compound  space group  case  functional  remark  result  observed
Ni6Pt2Ge  C2/m, #12  -  r2SCAN  -  density of states at the Fermi energy including spin-orbit interaction 0.92 per eV per atom  -
Au(111) on Sr-ended SrHfO3(010) (orthorhombic perovskite structure)  -  -  r2SCAN+rVV10 with HSE06 band edges  -  n-type Schottky barrier 3.78 eV  -
Ru3Ge  P63/mmc  -  LDA  -  average volume per atom 13 Å³ per atom  -
Cu3SbSe3  Pnma, #62  -  r2SCAN with spin–orbit coupling  -  SOC-induced valence-band spin splitting 0.00 meV; valence-band spin-splitting coefficient α 0.00 eV Å; spin splitting Δ_CB 0.00 meV; spin-splitting parameter α of the conduction band 0.00 eV Å  -
La2CoRhO6  P21/c, #14  -  r2SCAN+U  -  Co magnetic moment 2.61 μB; Rh magnetic moment 0.54 μB  -
Ba2SrTc2N6  C2/m, #12  -  HSE06  -  theoretical energy band gap 2.7 eV  -
ScHf  P-6m2  -  r2SCAN  -  ρ × λ (worst axis) 13.9 ×10⁻¹⁶ Ω m²; spin polarisation of the current -17 %  -
Li4UO5  I4/m  U vacancy  r2SCAN with HSE06 band edges  -  ZPL (e⁻ capture at q = 0) 2.14 eV; Franck–Condon relaxation energy on electron trapping by the 0 charge state 1.30 eV; PL band maximum ħω_max for radiative capture of a CBM electron in charge state 0 0.84 eV; full width at half maximum of the emission band at 300 K for electron capture at charge 0 0.68 eV  -
La2ScRhZn2  I4/mmm, #139  -  HSE06  -  formation enthalpy -0.5 eV atom⁻¹  -
Sr4PbCeO8  P2/m, #10  -  r2SCAN  -  electron effective mass m_e* along the b direction 0.54 m_e; electron effective mass m_e* along the a direction 0.76 m_e; effective mass of electrons along the crystallographic c axis 5.0 m_e  -
GdCuPb  P63/mmc, #194  -  r2SCAN  metallic, and in good metals electrons carry most of the heat  ratio of bulk to shear moduli (K/G) 1.66; longitudinal sound velocity 3.57 km s⁻¹; transverse elastic wave velocity v_t 2.06 km s⁻¹; average sound speed v_avg 2.29 km s⁻¹; Debye temperature 239 K; minimum lattice thermal conductivity 0.53 W/m-K  -
NaYbS2  R-3m, #166  on the r2SCAN structure  HSE06  -  theoretical energy band gap 2.2 eV  band gap 2.7 eV (optical absorption)